In the gas phase, hydrogen has a first ionization potential of 1312 kJ/mol as a free atom. Helium has a first ionization potential of 2372 kJ/mol.